Experiment gives BeSe (F-43m) a band gap of 4.2 eV. DFT (PBEsol) predicts that wurtzite BeSe [P63mc] has a calculated VBM–CBM gap of 3.1 eV. hybrid DFT (HSE06) gives Cs2ZnSiTe4 [I-42m] a calculated VBM–CBM gap of 1.9 eV. When unstrained ZnS (F-43m) is measured, the band gap is 3.7 eV (295 K, optical transmission). DFT (PBEsol) predicts that zinc-blende ZnS [F-43m] (+3% uniaxial strain along [001]) has a calculated VBM–CBM gap of 2.0 eV. r²SCAN+rVV10 predicts that rhombohedral ZnIn4SeS4 [R3m] has a calculated VBM–CBM gap of 0.3 eV.